DFT results

With DFT (r2SCAN), we obtain for YGaF$_6$ (No. 225) a gap slope with pressure of 62.0 meV/GPa, a calculated gap slope with log volume of -6.05 eV, a calculated least direct gap slope with log volume of -6.05 eV and a hydrostatic bulk modulus of 97.6 GPa.

With DFT (r2SCAN), we obtain for La$_2$Fe$_2$Co$_{15}$ (No. 166) a volume of 13.3 Å³ per atom.

Calculations on AgAlCl$_5$ (No. 15) with r2SCAN+rVV10 shifted to the HSE06 gap yield a refractive index at long wavelengths of 2.21, an electronic permittivity of 4.86, a refractive index at 589 nm of 2.01, a birefringence at long wavelengths of 0.896, a birefringence at 589 nm of 0.882 and an onset of direct absorption at 1 per μm of 1.46 eV.

With r2SCAN+U, with HSE06's ε∞, we obtain for CrSnSbO$_6$ (No. 102) a highest vibration at Γ, with the longitudinal shift of 785 cm⁻¹.

With r2SCAN+rVV10, we obtain for Sc$_2$SbTe (No. 194) a nearest neighbours (Sc–Sb) of 2.87 Å and a nearest neighbours (Sc–Te) of 2.99 Å.

With DFT (r2SCAN), we obtain for LiSn2SeS3 (R-3m) a formation energy of -0.67 eV per atom.

With DFT (r2SCAN), we obtain for NdNiGa2 (Cmmm) an electrons per atom (filled shells, Ga 4p) of 2.3 and a band centre from the Fermi level (filled shells, Ga 4p) of -2.53 eV.

Calculations on lizardite-2H1 (Mg$_3$Si$_2$O$_5$(OH)$_4$) with r2SCAN+rVV10 yield a rms displacement at 298 K (O, c) of 0.085 Å and a rms displacement at 298 K (O, perpendicular to c) of 0.086 Å.

Calculations on the rock salt-type strontium oxide (110)–Pt$_3$Sn(111) interface with r2SCAN+rVV10 (remark: this method failed a lab check: a work of adhesion's change between two substrates) yield a work of separation of 1.81 J/m², a work of adhesion (at most twice the metal's surface energy) of 1.81 J/m² and a contact angle of 86 degrees.

Calculations on Np2O2S (P-3m1) with DFT (r2SCAN) yield an electron mass (in the ab plane) of 1.9 m_e and an electron mass (along c) of 4.2 m_e.

With DFT (r2SCAN), we obtain for Bi$_3$O$_4$Cl (No. 123) a volume of 17.5 Å³ per atom. Measurements on Bi3O4Cl (C2/c) find a volume of 18.66 Å³/atom (293 K, diffraction).

With r2SCAN+rVV10 with HSE06 band edges, we obtain for Dy incorporated on the La sublattice (DyLa) in La$_4$N$_2$Se$_3$ (No. 15) (8f (0.16, 0.42, 0.57), growth conditions giving the lowest defect formation energy) (remark: further charges may be stable) a formation energy with Fermi level at valence band top (charge +4) of -1.43 eV, a formation energy with Fermi level at valence band top (charge +3) of -0.96 eV, a formation energy with Fermi level at valence band top (charge +2) of 0.03 eV and a formation energy with Fermi level at valence band top (charge 0) of 0.41 eV.

With r2SCAN+rVV10, we obtain for Cu(IO3)(OH) (Pnma) an electron effective mass of 7.00 electron masses.

Calculations on Fe$_5$CoGa$_2$ (No. 55) with DFT (r2SCAN) yield a states at the Fermi level of 0.37 per eV per atom.

Calculations on CrThS$_3$ (No. 62) (T = 300 K) with DFT (r2SCAN) yield a cubic forces at classical thermal displacements percent of harmonic of 17, a four phonon percent of heat carrying phonons scattering of 20 and a tunnelling percent of conductivity of 15.

With r2SCAN+rVV10, we obtain for Rb$_3$Sc$_2$TiSe$_6$ (No. 12) a magnetic moment of 0.08 μB per atom.

Calculations on Hg2GeSe4 (I-4) with r2SCANh yield a volume of 27.1 Å³ per atom. In experiments on it, the volume is 25.93 Å³/atom (diffraction).

With r2SCAN with HSE06 band edges, we obtain for CoGa$_3$/c-BN(110) (remark: this method failed its lab check) an electron barrier of 2.70 eV and a hole barrier of 3.08 eV.

With DFT (r2SCAN), we obtain for Sr$_4$AuAg$_3$ (No. 25) a density of states within about 0.2 eV of the Fermi level of 0.601 states/eV per atom.

With DFT (r2SCAN), we obtain for Ni2ZrGa (P63/mmc) a volume of 14.4 Å³ per atom. Experimentally, Ni2ZrGa (Fm-3m) has a volume of 14.21 Å³/atom (diffraction).

Calculations on Ru$_\text{i}$ diffusion in zinc-blende boron nitride (+2 charge state) with hybrid DFT (HSE06) (remark: this method missed its lab check) yield a migration barrier (in all three dimensions) of 3.87 eV.

Calculations on C8H8ClNO2 (P21) with r2SCAN+rVV10 yield an electrons per atom (filled shells, C 2p) of 2.6, a band centre from the valence band top (filled shells, C 2p) of -5.63 eV, an electrons per atom (filled shells, H 1s) of 0.6, a band centre from the valence band top (filled shells, H 1s) of -6.49 eV, an electrons per atom (filled shells, O 2p) of 4.4 and a band centre from the valence band top (filled shells, O 2p) of -4.70 eV.

With r2SCAN+rVV10, we obtain for Cu2HgSnTeSe3 (Cm) a bulk over shear modulus of 2.93, a longitudinal sound speed of 3.64 km/s, a transverse sound speed of 1.76 km/s, a mean sound speed of 1.98 km/s, a Debye temperature of 200 K and a minimum lattice thermal conductivity of 0.46 W/(m K).

With hybrid DFT (HSE06), we obtain for C$_7$H$_{11}$NO$_5$ (No. 2) a calculated least direct gap of 3.82 eV and a calculated band gap with spin-orbit coupling of 3.78 eV.